Computed values

r2SCAN + spin-orbit coupling gives tricadmium silicate in P4/nmm, #129 a S_undoped(900 K) with DOS scattering of -836 uV/K.
r2SCAN gives MnCaGe in P4/nmm, #129 an rms displacement of Ca along c at 298 K of 0.094 angstrom, a square root of the mean-square displacement (MSD) of Ca along an axis normal to c at 298 K of 0.094 angstrom, an rms displacement of Mn along c at 298 K of 0.086 angstrom, a square root of the mean-square displacement (MSD) of Mn along an axis normal to c at 298 K of 0.088 angstrom, an rms displacement of Ge along c at 298 K of 0.091 angstrom and a square root of the mean-square displacement (MSD) of Ge along an axis normal to c at 298 K of 0.082 angstrom.
r2SCAN gives Hf2Au6Ga in C2/m a Re(ε) at 633 nm of 0.39 and an imaginary dielectric function ε2(633 nm) of 22.
r2SCAN predicts that Y6C2Se3S in C2/m, #12 has a calculated band gap Eg of 0.00 eV.
r2SCAN gives AuPt3Y2Si4 in P-4m2, #115 an Y 4d orbital occupancy per atom of 2.2, an occupied Y 4d band center relative to the Fermi level of -2.84 eV, a Pt 5d orbital occupancy per atom of 9.0, an occupied Pt 5d band center relative to the Fermi level of -4.60 eV, an Au 5d orbital occupancy per atom of 9.5 and an occupied Au 5d band center relative to the Fermi level of -5.83 eV.
r2SCAN gives N_(Ge,Si) at the Ti5Si3(0001)/Si0.5Ge0.5(111) interface (sheet concentration of 1.88×10¹⁴ atoms/cm²) (remark: another sort of site lies lower; a lone dopant may differ; an idealized interface; this method failed its lab check) a change in electron barrier height upon doping of -0.08 eV.
DD-RSH-CAM gives SnTiO4 in I-4m2, #119 a calculated band gap Eg of 5.28 eV.
r2SCAN + spin-orbit coupling gives electrons in HgCrO4 in Cmcm a maximum S²σ/τ at 300 K of 8.2 ×10¹⁰ W/(m K² s), a maximum S²σ/τ at 600 K of 20 ×10¹⁰ W/(m K² s) and a maximum S²σ/τ at 900 K of 32 ×10¹⁰ W/(m K² s).
r2SCAN gives Sn3PtCa2 in Cm, #8 an imaginary part of the dielectric constant due to interband transitions at 0.5 eV of 35, an imaginary part of the dielectric constant due to interband transitions at 0.75 eV of 38, an imaginary part of the dielectric constant due to interband transitions at 1 eV of 32, an imaginary part of the dielectric constant due to interband transitions at 1.25 eV of 27, an imaginary part of the dielectric constant due to interband transitions at 1.5 eV of 23 and an imaginary part of the dielectric constant due to interband transitions at 2 eV of 23.
r2SCAN gives SnLaF7 in P21, #4 a position of the strongest Raman peak of 619 cm^-1, a percentage of the total Raman spectral area in the strongest line of 35, a scattering efficiency per unit path length and solid angle of the strongest Raman peak of 29 ×10⁻⁹ per cm per sr, a spectrally integrated Raman efficiency (all bands) of 82 ×10⁻⁹ per cm per sr and an average electronic permittivity εel of 2.16.
OFR2 gives Cu9Mn2Sb in P4/mmm, #123 (pressure: 4.5 GPa) a D(E) averaged from about 0.4 eV below to about 0.4 eV above EF of 0.455 states/eV per atom, a spin polarisation of the electronic states near the Fermi level of -39.33 % and a largest on-site spin moment of 3.778 μ_B.
r2SCAN+rVV10 gives HgPb3Br6 in P21/m, #11 a V/N of 32.6 Å³ per atom.
r2SCAN gives RbIn(SeO3)2 in Pnma (at 300 K) a median speed of heat-carrying phonons along the lowest-κ direction of 1.3 km/s and a median lifetime of heat-carrying phonons along the direction of lowest thermal conductivity of 8.1 ps.
HSE06 predicts that TaSnCrO6 in P-31c, #163 has a calculated lowest direct bandgap of 4.17 eV and a calculated energy gap including spin-orbit interaction of 4.06 eV.
r2SCAN predicts that V12Fe3Co in Pmmm has a ΔHf of -0.09 eV per atom.
r2SCAN predicts that Zn2Ba2P2O in C2/m, #12 (temperature: 300 K) has a median mean free path of heat-carrying phonons of 47 nm, a median phonon group velocity (heat-carrying modes) of 2.3 km/s and a median lifetime of heat-carrying phonons of 15 ps.
r2SCAN+DMFT at 600 K with a fixed double counting gives PtNi4Co3 in Pmmm, #47 a magnetic-ion character at the poorer band edge in DMFT, set to 0 if gapless or if a wide band determines the gap of 0.00 %.
r2SCAN+U+rVV10 predicts that W2TiO6 in P42/mnm, #136 has a G of 77 GPa and a Young's modulus of 210 GPa.
r2SCAN predicts that amorphous Co62Zr17Fe14Ni7 (remark: a learned potential made the glass) has a harmonic cV at 100 K of 0.231 kJ/(kg K), a harmonic cV at 150 K of 0.301 kJ/(kg K), a harmonic cV at 200 K of 0.335 kJ/(kg K), a harmonic cV at 250 K of 0.353 kJ/(kg K), a harmonic cV at 300 K of 0.364 kJ/(kg K) and a harmonic cV at 400 K of 0.375 kJ/(kg K).
r2SCAN predicts that TiPt4 in R-3m has a ΔHf of -0.38 eV per atom.
vdW-DF-cx predicts that ytterbium titanate in Fd-3m, #227 has a length of lattice vector a of 10.017 angstrom. In experiments on it, a = 10.02 Å (cubic pyrochlore, 250 K, neutron powder diffraction).
r2SCAN predicts that ZnRh2Sc in P4/mmm, #123 has a small-sphere absorption in water over the 400–700 nm range of 13 μm²/μm³ and a small-sphere absorption in water over the 700–1350 nm range of 6.8 μm²/μm³.
r2SCAN+rVV10 predicts that C14H18ClNO3 in P-1, #2 has an average Bader volume of C of 9.1 Å3, an average Bader volume of H of 6.3 Å3, an average Bader volume of O of 16.7 Å3, an average Bader volume of N of 13.2 Å3 and an average Bader volume of Cl of 30.2 Å3.
HSE06 gives ScCu3S4 in Cmmm, #65 a calculated band gap Eg of 0.00 eV.